Ni4CaP2 (space group P4_2/mnm) by r2SCAN => ΔE_f -0.7 eV per atom
Cu2HgI4 (space group I-4) by r²SCAN with spin-orbit coupling => fraction of the CBM spin texture along a single axis (r2SCAN) 50 %, CB-edge spin splitting Δ_c from r2SCAN 1 meV, valence-band-edge spin splitting calculated with r²SCAN 1 meV, r2SCAN valence-band split-off energy 0.371 eV, linear spin-splitting coefficient at the conduction band minimum (r2SCAN) 0.13 eV Å
CSi3 (space group P-4m2) by r2SCAN => crystallographic density D_x 2.721 g/cc, mean nearest-neighbor separation 2.061 Å, unit-cell edge length a 3.428 Å, lattice parameter c 4.999 Å, average distance from the C site to its 4 nearest neighbors 1.992 Å
Al2RuCo (space group P4/mmm), under uniaxial strain of -3% in the [001] direction by PBEsol => lowest zone-center optical phonon frequency (negative if imaginary) 184.3 1/cm
Li2GeTeO6 (space group R3), -1.5% biaxial strain parallel to (11-20) by PET-OMat-S (machine-learned potential) => strain energy per atom 4.452 meV/atom, ⟨σ_∥⟩ (tension positive) -5.050 GPa
Ge, doped with 10^20.5 cm⁻³ Ga and 10^20.15 cm⁻³ Sb, grown at 900 °C by HSE (25% exact exchange in Si, 33% in Ge) defect energies with mass action => log₁₀(solubility/cm⁻³) 20.82
yttrium scandate (space group R-3) by r2SCAN => crystallographic density D_x 4.63 g/cc, energy above the convex hull of competing phases 61 meV/atom, cohesive energy (E_coh) 7.14 eV per atom; vs experimental value: YScO3 (perovskite, Pnma): density = 4.931 g/cm³ (from unit-cell volume)
InSc2N3 (space group C2/m), +0.8% biaxial strain parallel to (001) by PBE => unit-cell edge length a 16.89 Å, b 3.266 Å, lattice parameter c 5.592 Å, crystallographic density D_x 5.637 g/cc, mean nearest-neighbor separation 2.254 Å, shortest bond length from In to its first coordination sphere 2.307 Å
AlCo3S8 (space group R-3) by r2SCAN => largest site-resolved magnetic moment 1.31 μB, saturation magnetization 0.26 T, spin polarization ratio at the Fermi energy (absolute value) 100 %, E(lowest non-FM order) − E(FM) 24.6 meV per magnetic atom
Ni8O9 (space group P-31m) by r²SCAN+U => crystallographic density D_x 6.36 g/cc, DOS(E_F) 0.226 per eV per atom
Sb2O3 (space group P63) by PBE => net magnetization 0.0 μ_B/atom
AuCuIn (space group Cmcm), +2% biaxial strain in the (001) plane by PBE => longest Cu–X distance (X = first-shell neighbor) 2.848 Å, ε_zz (z normal to the (001) plane) -2.132 %
Al2GaIr4Mg (space group P4/mmm) by r2SCAN => atomic volume 14 Å³ per atom
YHI (space group R-3m) by r²SCAN+rVV10 => crystallographic density D_x 5.15 g/cc, energy above the convex hull of competing phases -40 meV/atom, DOS(E_F) 0.11 per eV per atom
Co2Fe5 (space group Fmmm) by EAM (force field) => modulus of rigidity (Hill average) 72.99 GPa, polycrystalline Young's modulus (Hill) 192.8 GPa, Poisson's ratio (Voigt–Reuss–Hill average) 0.321, longitudinal sound velocity v_l (polycrystalline) 5.818 km/s, polycrystalline transverse sound velocity 2.987 km/s, Debye temperature (elastic) 441.1 K
ε-ferric oxyhydroxide by r²SCAN+rVV10 => ΔE_f -1.5 eV per atom; vs experimental value: FeO(OH) (α, goethite, Pnma): formation enthalpy = -133.6 kcal/mol
PdK2C2 (space group P-3m1) by r2SCAN => computed widest band gap in the vicinity of the Fermi level 1.573 eV, computed gap between the highest occupied and lowest unoccupied levels 1.573 eV; vs experimental value: optical gap = 2.55 eV (at the absorption edge's inflection point, at an unstated temperature, by diffuse reflectance, on a powder)
TaAg2NaTe4 (space group I-42m) by r²SCAN+rVV10 => crystallographic density D_x 6.38 g/cc, energy above the convex hull of competing phases 30 meV/atom, cohesive energy (E_coh) 3.62 eV per atom
alpha-zirconium nitride chloride, gap: G0W0 by the Bethe-Salpeter equation (on r²SCAN's bands) => E_b^BSE (lowest singlet exciton) 0.381 eV, energy offset ΔE of the lowest optically bright exciton from the lowest singlet state 0.000 meV, total oscillator strength of the lowest bright exciton 0.63 per nm³, energy of the lowest singlet exciton relative to the lowest triplet 22.0 meV
Mo3KSe3 (space group P6_3/m), wavelength: 633, thickness: 10 by r²SCAN+rVV10, from the optical spectrum => free-carrier plasma frequency ω_p 1.76 eV
rock salt niobium monocarbide, under uniaxial strain of +0.75% in the [001] direction by LDA => atomic volume 11 Å³ per atom; vs experimental value: unstrained NbC (Fm-3m): volume = 11.16 Å³/atom (diffraction)
PdMgAs (space group F-43m) by r²SCAN, for the best-conducting or the mean polarisation => lowest plasmon excitation energy (polarization-averaged or polarized along the best-conducting direction) 2.17 eV
Sn2TiS4Se2 (space group Cm) by SevenNet-0+D3(BJ) (machine-learned potential) => modulus of rigidity (Hill average) 15.82 GPa, polycrystalline Young's modulus (Hill) 41.00 GPa, Poisson's ratio (Voigt–Reuss–Hill average) 0.295
Rb2SrSe2O6 (space group R-3m) by r2SCAN => ΔE_f -1.8 eV per atom